Calculated properties

1. monoclinic rubidium technetium sulfide (Rb₄Tc₆S₁₃) [No. 15]: r²SCAN E_hull 0.0 meV/atom, atomisation energy per atom 4.41 eV/atom, crystal density 3.92 g cm⁻³
2. β-CuAgPO₄: r²SCAN conduction-band effective mass 38.00 mₑ
3. Na2O [Fm-3m]: PET-OMATPES (a learned potential that was trained on r²SCAN), at its own relaxed structure and not DFT's atomic volume 13.7 A^3/atom; vs observed: volume 14.25 Å³/atom (diffraction)
4. orthorhombic cesium gold bromide (Cs₃Au₂Br) [No. 71]: HSE theoretical min. direct gap 3.23 eV, bandgap calculated with spin–orbit coupling (SOC) 3.07 eV, theoretical minimum vertical band gap in the presence of SOC 3.19 eV
5. orthorhombic Zr₃GeO [No. 63]: r²SCAN orbital-resolved DOS at EF for Zr 4d (eV⁻¹ per Zr atom) 0.50, orbital-resolved DOS at EF for Ge 4s (eV⁻¹ per Ge atom) 0.006, orbital-resolved DOS at EF for Ge 4p (eV⁻¹ per Ge atom) 0.066, orbital-resolved DOS at EF for O 2p (eV⁻¹ per O atom) 0.061
6. orthorhombic titanium ruthenium oxide (TiRuO₄) [No. 65]: SCAN atomic volume 10.5 A^3/atom
7. AlSn on amorphous Al2O3: r²SCAN with HSE06 band edges (remark: a learned potential made the glass; doubtful) p-type barrier height 4.43 eV
8. Cs2PaBr5F [I4mm]: r²SCAN+rVV10 net magnetic moment μ 0.11 Bohr magnetons per atom